Calculated properties

fcc Ag, (001)-plane biaxial strain: -1.5%; SevenNet-l3i5 (machine-learned potential); volume: 17.9 Å³ per atom; vs measured: unstrained Ag (Fm-3m): volume 17.06 Å³/atom (diffraction)
Sc2Cr2Se3S3 (R3); r2SCAN+rVV10; magnetization M: 0.60 Bohr magnetons per atom
CsKPb2F6 (#121); r2SCAN; volume: 20.9 Å³ per atom
D022-TiGa3; PBEsol; DOS near EF (about ±0.2 eV): 0.356 states/eV per atom; Fermi velocity averaged over the Fermi surface: 5.559 10⁵ m/s; direction-averaged ωp: 4.660 eV; ωp (basal plane): 4.824 eV; ħω_p,c: 4.316 eV; directionally averaged resistivity–mean free path product: 14.22 10⁻¹⁶ Ω m²
cubic CsSnCl3; r2SCAN+rVV10; lowest optical phonon frequency at Γ: -58 cm^-1; ω_max(Γ) with LO–TO splitting: 224 cm^-1
YSc2InN4 (I4/mmm), (100) surface, 7.0 Å film; PET-MAD-S 1.6 (machine-learned potential); surface energy γ: 1.17 J/m2
LaVO4 (P21/c); DD-r2SCANH with spin-orbit coupling; theoretical electronic band gap: 6.08 eV; vs measured: optical gap 3.4 eV (roughly, from a Tauc plot that assumes an indirect gap, at room temperature, by diffuse reflectance, on a polycrystal)
AlInP2 (P-4m2); PBEsol; orientation-averaged phonon thermal conductivity at room temperature: 33.37 W/(m K); lattice thermal conductivity perpendicular to the c axis at room temperature: 36.79 W/(m K); κL,c(300 K): 26.52 W/(m K); κl,avg (300 K, no isotope scattering): 33.45 W/(m K)